Simulation summary

12R-lead iodide / hybrid DFT (HSE06) / calculated smallest direct band-gap energy E_g,dir 2.94 eV; vs expt.: PbI2 (P-3m1): band gap = 2.3 eV
CrGeTe3 (space group R-3) / r2SCAN+rVV10 / calculated smallest direct band-gap energy E_g,dir 1.01 eV
Al2Ta4O13 (space group C2/m) / DFT (PBE) / calculated smallest direct band-gap energy E_g,dir 3.36 eV
La2NiRuO6 (space group P21/c) / DFT (r2SCAN) / calculated smallest direct band-gap energy E_g,dir 0.41 eV
SrTiN2 (space group P4/nmm) / hybrid DFT (HSE06) / calculated smallest direct band-gap energy E_g,dir 1.99 eV / ρ 4.72 g/cm3 / energy above the convex hull of competing phases -147 meV/atom; vs expt.: band gap = 1.63 eV (polycrystal, optical absorption edge)
CsLi3Hg2S4 (space group Cmme) / hybrid DFT (HSE06) / calculated smallest direct band-gap energy E_g,dir 2.37 eV
NH4CuMoS4 (space group I-4) / hybrid DFT (HSE06) / calculated smallest direct band-gap energy E_g,dir 2.43 eV
CsCo2VS6 (space group Cm) / hybrid DFT (HSE06) / calculated smallest direct band-gap energy E_g,dir 1.14 eV
SrSiN2 (space group R-3m) / hybrid DFT (HSE06) / calculated smallest direct band-gap energy E_g,dir 2.57 eV; vs expt.: SrSiN2 (P21/c): band gap = 4.2 eV (powder, diffuse reflectance)
SrO (space group P63/mmc) / hybrid DFT (HSE06) / calculated smallest direct band-gap energy E_g,dir 4.84 eV; vs expt.: SrO (phase not stated): smallest direct gap = 5.79 eV (2 K, at X)
sodium gallium hydride (space group I4_1/a) / DFT (r2SCAN) / calculated smallest direct band-gap energy E_g,dir 4.55 eV
La4I9Br3 (space group Pmm2) / hybrid DFT (HSE06) / calculated smallest direct band-gap energy E_g,dir 2.85 eV
BaGa2SnSe6 (space group P1) / hybrid DFT (HSE06) / calculated smallest direct band-gap energy E_g,dir 2.52 eV; vs expt.: BaGa2SnSe6 (trigonal, R3): band gap = 1.95 eV
Cs2PtTe2 (space group Immm) / r2SCAN+rVV10 / calculated smallest direct band-gap energy E_g,dir 1.70 eV
cesium lithium sulfate (space group P31c) / hybrid DFT (HSE06) / calculated smallest direct band-gap energy E_g,dir 7.25 eV
TiGeO4 (space group Pmmm) / hybrid DFT (HSE06) / calculated smallest direct band-gap energy E_g,dir 3.11 eV